Calculations on RhCo7 (Fm-3m) (in the RhCu7 lattice) with PBEsol+DMFT yield an electronic specific heat coefficient of 143.28 mJ/(mol K²).
Calculations on L12 Ni3Ge (Pm-3m) (double counting: fixed, bands: pbesol, kelvin: 600) with PBEsol+DMFT at 600 K with a fixed double counting yield a magnetic-ion contribution to the states at the poorer edge of the DMFT gap (0 if there is no gap or a wide band sets it) of 0.00 % and an electronic heat capacity coefficient by DMFT of 7.80 mJ/(mol K²).
With r²SCAN, we obtain for Y4Au3Zn (Pmm2) an energy above the ground-state hull of 15 meV atom⁻¹, a cohesive energy of 4.33 eV per atom, a DOS at EF of 0.84 per eV per atom, a γ_bare of 15.84 mJ/(mol K²), a crystallographic density Dx of 8.86 g/cc and a DFT+SOC formation energy of -0.837 eV per atom.
With PBEsol+DMFT, we obtain for ZrTiSe4 (P2/m) (-3% [010] uniaxial strain) an electronic specific heat coefficient of 1.584 mJ/(mol K²).
Calculations on Ti2Mo2C3 (I4/mmm) with PBEsol+DMFT yield an electronic specific heat coefficient of 9.814 mJ/(mol K²).
Calculations on tantalum arsenide (TaAs) (I4_1md) with r²SCAN yield an energy above the ground-state hull of 0.0 meV atom⁻¹, a cohesive energy of 6.05 eV per atom, a DOS at EF of 0.05 per eV per atom, a γ_bare of 0.22 mJ/(mol K²), a crystallographic density Dx of 12.25 g/cc and a DFT+SOC formation energy of -0.636 eV per atom.
With r²SCAN, we obtain for FeCo3Al4 (P4/mmm) a Cv(50 K) of 13.6 J/(mol K), a Cv(100 K) of 68.8 J/(mol K), a Cv(200 K) of 144.0 J/(mol K), a Cv(298 K) of 171.2 J/(mol K), a Cv(600 K) of 192.0 J/(mol K) and a Cv(1000 K) of 196.8 J/(mol K).
With PBEsol+DMFT, we obtain for LaNi2Ge2 (I4/mmm) an electronic specific heat coefficient of 9.635 mJ/(mol K²). In the lab, it shows a Sommerfeld coefficient of 12.4 mJ/(mol K²) (from 2.93 to 6.41 K, from the heat capacity, on a polycrystal).
With r2SCAN+rVV10, we obtain for La5Bi4S (Immm) an energy above the ground-state hull of 50 meV atom⁻¹, a cohesive energy of 4.93 eV per atom, a DOS at EF of 0.31 per eV per atom, a γ_bare of 7.3 mJ/(mol K²), a crystallographic density Dx of 7.60 g/cc and a DFT+SOC formation energy of -1.478 eV per atom.
With r²SCAN, we obtain for γ-manganese tetraphosphide (MnP4) a Cv(50 K) of 5.0 J/(mol K), a Cv(100 K) of 29.5 J/(mol K), a Cv(200 K) of 77.0 J/(mol K), a Cv(298 K) of 98.5 J/(mol K), a Cv(600 K) of 117.5 J/(mol K) and a Cv(1000 K) of 122.0 J/(mol K).
With r²SCAN, we obtain for YMg2Pd2 (I4/mmm) an energy above the ground-state hull of 73 meV atom⁻¹, a cohesive energy of 3.78 eV per atom, a DOS at EF of 0.45 per eV per atom, a γ_bare of 5.30 mJ/(mol K²) and a crystallographic density Dx of 5.79 g/cc.
With r²SCAN, we obtain for Ca3Pd6Sn2 (Im-3m) an energy above the ground-state hull of 48 meV atom⁻¹, a cohesive energy of 4.11 eV per atom, a DOS at EF of 0.54 per eV per atom, a γ_bare of 14.0 mJ/(mol K²), a crystallographic density Dx of 7.15 g/cc and a DFT+SOC formation energy of -0.706 eV per atom.
With r2SCAN, harmonic, at constant volume, we obtain for TiBeGe (P6_3/mmc) a harmonic phonon specific heat Cph at 298 K using the r2SCAN functional of 60.6 J/(mol K).
With r²SCAN, we obtain for Y2CoSi3 (Fmmm) an energy above the ground-state hull of 27 meV atom⁻¹, a cohesive energy of 5.27 eV per atom, a DOS at EF of 0.35 per eV per atom, a γ_bare of 4.92 mJ/(mol K²) and a crystallographic density Dx of 4.82 g/cc.
Calculations on Ba4Ag2O (P2_1/m) with r²SCAN yield an energy above the ground-state hull of 39 meV atom⁻¹, a cohesive energy of 3.30 eV per atom, a DOS at EF of 0.50 per eV per atom, a γ_bare of 8.19 mJ/(mol K²) and a crystallographic density Dx of 4.66 g/cc.
With r²SCAN, we obtain for La3Pt3Al8 (C2/m) an energy above the ground-state hull of 90 meV atom⁻¹, a cohesive energy of 4.97 eV per atom, a DOS at EF of 0.45 per eV per atom, a γ_bare of 14.7 mJ/(mol K²), a crystallographic density Dx of 7.31 g/cc and a DFT+SOC formation energy of -0.856 eV per atom.
With r²SCAN, we obtain for ZrNiRhAu (Pmmm) an energy above the ground-state hull of 21 meV atom⁻¹, a cohesive energy of 5.40 eV per atom, a DOS at EF of 0.15 per eV per atom, a γ_bare of 1.40 mJ/(mol K²), a crystallographic density Dx of 12.21 g/cc and a DFT+SOC formation energy of -0.623 eV per atom.
Calculations on Mg3Rh2Cu (Cmmm) with PBEsol+DMFT yield an electronic specific heat coefficient of 3.036 mJ/(mol K²).
With r²SCAN, we obtain for LiCo5Se8 (F-43m) an energy above the ground-state hull of 18 meV atom⁻¹, a cohesive energy of 3.68 eV per atom, a DOS at EF of 0.31 per eV per atom, a γ_bare of 10.1 mJ/(mol K²) and a crystallographic density Dx of 6.14 g/cc.
With r²SCAN, we obtain for Ca2Sc2CBi2 (I4/mmm) an energy above the ground-state hull of 0.0 meV atom⁻¹, a cohesive energy of 4.46 eV per atom, a DOS at EF of 0.03 per eV per atom, a γ_bare of 0.49 mJ/(mol K²), a crystallographic density Dx of 5.84 g/cc and a DFT+SOC formation energy of -0.957 eV per atom.
Calculations on Rh3Ir (I4/mmm) with r²SCAN yield an energy above the ground-state hull of 3 meV atom⁻¹, a cohesive energy of 5.88 eV per atom, a DOS at EF of 1.10 per eV per atom, a γ_bare of 10.36 mJ/(mol K²), a crystallographic density Dx of 15.05 g/cc and a DFT+SOC formation energy of -0.026 eV per atom.
Calculations on Au2InSn (Pmmn) with r²SCAN yield an energy above the ground-state hull of 0.0 meV atom⁻¹, a cohesive energy of 3.34 eV per atom, a DOS at EF of 0.29 per eV per atom, a γ_bare of 2.76 mJ/(mol K²), a crystallographic density Dx of 11.58 g/cc and a DFT+SOC formation energy of -0.226 eV per atom.
With PBEsol+DMFT, we obtain for TaFe2Pt (I-4m2) an electronic specific heat coefficient of 39.192 mJ/(mol K²).
Calculations on La2NiGa10 (I4/mmm) (+3% equibiaxial strain in (100)) with PBEsol+DMFT (remark: doubtful: the k-mesh, or the interpolation on it, may be too coarse) yield an electronic specific heat coefficient of 7.84 mJ/(mol K²).
With r2SCAN+rVV10, we obtain for amorphous arsenic-tellurium (14 at.% As and 86 at.% Te) (remark: a learned potential made the glass) a lattice vibrational entropy at 300 K of 6.10 k_B per atom and a zero-point vibrational energy (ZPVE) of 17.3 meV atom⁻¹.
Calculations on AlCrSnO6 (P4_2nm) with r2SCAN+U yield a Cv(50 K) of 11.7 J/(mol K), a Cv(100 K) of 46.8 J/(mol K), a Cv(200 K) of 117.0 J/(mol K), a Cv(298 K) of 159.3 J/(mol K), a Cv(600 K) of 204.3 J/(mol K) and a Cv(1000 K) of 216.9 J/(mol K).
With r²SCAN, we obtain for LiBa4CuO4(CO3)2 (I-42m) a vibrational entropy at 50 K of 43 J/(mol K), a vibrational entropy at 100 K of 139 J/(mol K), a vibrational entropy at 200 K of 304 J/(mol K), a vibrational entropy at 298 K of 428 J/(mol K), a vibrational entropy at 600 K of 686 J/(mol K) and a vibrational entropy at 1000 K of 898 J/(mol K).
With PBEsol+DMFT, we obtain for Rh5Co (Cmmm) an electronic specific heat coefficient of 31.530 mJ/(mol K²).
Calculations on Ni3InAs (Pbcm) with r²SCAN yield an energy above the ground-state hull of 24 meV atom⁻¹, a cohesive energy of 4.06 eV per atom, a DOS at EF of 0.49 per eV per atom, a γ_bare of 5.75 mJ/(mol K²) and a crystallographic density Dx of 8.88 g/cc.
Calculations on SrLa2Ge6 (P6/mmm) with r²SCAN yield an energy above the ground-state hull of 69 meV atom⁻¹, a cohesive energy of 4.29 eV per atom, a DOS at EF of 0.52 per eV per atom, a γ_bare of 10.98 mJ/(mol K²) and a crystallographic density Dx of 6.02 g/cc.
With r²SCAN, we obtain for Hf3N2 (R3m) an energy above the ground-state hull of 107 meV atom⁻¹, a cohesive energy of 7.23 eV per atom, a DOS at EF of 0.48 per eV per atom, a γ_bare of 5.65 mJ/(mol K²), a crystallographic density Dx of 13.46 g/cc and a DFT+SOC formation energy of -1.503 eV per atom.
Calculations on AgTiS2 (P6_3/mmc) with r²SCAN yield an energy above the ground-state hull of 68 meV atom⁻¹, a cohesive energy of 4.42 eV per atom, a DOS at EF of 0.42 per eV per atom, a γ_bare of 3.92 mJ/(mol K²) and a crystallographic density Dx of 4.74 g/cc.